Calculated properties

F17 Mn12 O7 [P1] | r2SCAN+U | B_0 103 GPa
F7 K1 Sc2 [Cmmm] | r2SCAN+rVV10 | B_0 85 GPa
HgCdSe2 [Cm] | r2SCAN+rVV10 | B_0 53 GPa
Ge1 Ta1 V1 [P4/nmm] | PET-OMat-S (machine-learned potential) | B_0 186 GPa
H1 K1 [Fm-3m] | CHGNet 0.3.0 (machine-learned potential) | B_0 25 GPa [experimental value: bulk modulus = 15.6 GPa (powder, high-pressure X-ray diffraction)]
Bi3 In4 S8 Sb1 [R-3m] | MACE-MPA-0 (machine-learned potential) | B_0 69 GPa
F4 Gd3 Se2 [I4/mmm] | SevenNet-0 (machine-learned potential) | B_0 60 GPa
Ca1 Ir2 Nb1 Ta1 [I-4m2] | r2SCAN meta-GGA | B_0 160 GPa
Ba1 K2 O2 [P-3m1] | r2SCAN meta-GGA | B_0 38 GPa
Cd1 Se2 Zn1 [P-4m2] | r2SCAN+rVV10 | B_0 60 GPa
SrPd2SiSb [I4mm] | DFT (PBEsol) | B_0 91 GPa
spinel Sn3N4 | RPBE | B_0 148 GPa [experimental value: bulk modulus = 149 GPa (γ, spinel, equation of state)]